Calculated properties

Calculations on a Bi atom occupying a Ge lattice site (Bi_Ge) (site 2 of 9) in ordered Sn0.125Ge0.5625Si0.3125 (space group Cm) (sublattice concentration 1/27) with DFT-r2SCAN yield a substitution energy of 1.66 eV.

Calculations on AgPbICl2 (space group P21/m) with r2SCAN+rVV10 yield an electron effective mass of 0.62 electron masses.

Calculations on a Na atom occupying an Al lattice site (Na_Al) in AlN (space group F-43m) (sublattice concentration 1/27) with DFT-PBEsol yield a substitution energy of 7.10 eV.

With optB86b-vdW, we obtain for BaSbSe2F (space group P4/nmm) a magnetic moment of 0.00 μB per atom.

Calculations on La5CO4 (space group I4/m) with DFT-r2SCAN yield a mean Bader charge (La) of 1.59 e, a mean Bader charge (C) of -2.05 e and a mean Bader charge (O) of -1.47 e.

Calculations on an O-site vacancy (V_O) in ordered Mg0.5Hg0.5O (space group R-3m) with r2SCAN with HSE06 band edges (remark: further charges may be stable) yield a transition level above valence band (+2/+1) of 0.03 eV, a transition level below conduction band (+2/+1) of 3.18 eV, a transition level above valence band (+1/0) of 1.41 eV and a transition level below conduction band (+1/0) of 1.80 eV.

In experiments on Y5Sn3 (P63/mcm), the volume is 28.03 Å³/atom (diffraction). With rev-vdW-DF2, we obtain for Y5Sn3 (space group P63/mcm) a volume of 28.0 Å³ per atom.

With DFT-r2SCAN, we obtain for cementite-type Pd3Si a plasma energy (a) of 2.5 eV, a plasma energy (b) of 3.1 eV and a plasma energy (c) of 2.6 eV.

With HISS, we obtain for ordered Sn0.25Si0.25Ge0.5 (space group Pmm2) a calculated smallest direct gap of 0.817 eV.

Calculations on Eu2Au6Al3 (space group R-3c) with DFT-r2SCAN yield an electrons per atom (filled shells, Al 3p) of 2.5 and a band centre from the Fermi level (filled shells, Al 3p) of -3.68 eV.

Calculations on PrCr2Si2C (space group P4/mmm) with DFT-r2SCAN yield a shear modulus of 100 GPa.

With DFT-r2SCAN, we obtain for Sr2Ti6O11N2 (space group Cm) a calculated least direct gap of 2.61 eV.

With DFT-r2SCAN, we obtain for Mg4TiSiO8 (space group C2/m) a calculated widest gap near the Fermi level of 3.184 eV and a calculated gap between filled and empty levels of 3.184 eV.

Calculations on ordered InTe0.75Se0.25 (space group P2/c) with r2SCAN+rVV10 yield a states at the Fermi level of 0.46 per eV per atom.

With DFT-r2SCAN, we obtain for CoRh5Ga4 (space group P4/mmm) a volume of 13.4 Å³ per atom.

Calculations on BaAg6F12 (space group R-3m) with DFT-r2SCAN yield a nearest neighbours (Ag–F) of 2.14 Å and a nearest neighbours (Ba–F) of 2.76 Å.

With DFT-r2SCAN, we obtain for SrCu4Ag (space group Cmmm) a width of hyperbolic range of 0.00 eV and a mean interband ε2 from 800 to 2500 nm of 25.

Calculations on Pd3Au (space group I4/mmm) with DFT-r2SCAN yield a reflectance (450 nm) of 60 %, a reflectance (550 nm) of 66 %, a reflectance (633 nm) of 69 % and a reflectance (650 nm) of 70 %.

Calculations on C8H14CdO12 (space group P-1) with r2SCAN+rVV10 yield a distance to the next valence band of 0.07 eV.

Calculations on In5N2P2As (space group R3m) with MACE-MPA-0 (machine-learned potential) yield an elastic constant C44 of 22.18 GPa, a Poisson's ratio (Hill average) of 0.334, a Vickers hardness (empirical estimate) of 3.919 GPa, a longitudinal speed of sound in a polycrystal of 4.383 km/s, a transverse speed of sound in a polycrystal of 2.189 km/s and an elastic Debye temperature of 258.4 K.

With DFT-r2SCAN, we obtain for KEuP3O9 (space group P-6c2) an electron density of states mass of 0.34 m_e, an effective density of conduction states at 300 K of 4.9e+18 per cm³, a distance to the next conduction band of its spin of 1.07 eV, a distance to the conduction bottom of the other spin of 0.11 eV, a hole density of states mass of 35 m_e and an effective density of valence states at 300 K of 5.2e+21 per cm³.

With BEEF-vdW, we obtain for Tm2CdS4 (space group Fd-3m) a volume of 25.2 Å³ per atom.

With r2SCAN0, we obtain for Ba24GeSi7O40 (space group I-4m2) a calculated band gap of 6.01 eV.

With DFT-r2SCAN, we obtain for CuP3O8 (space group C2/m) an electron effective mass of 0.63 electron masses.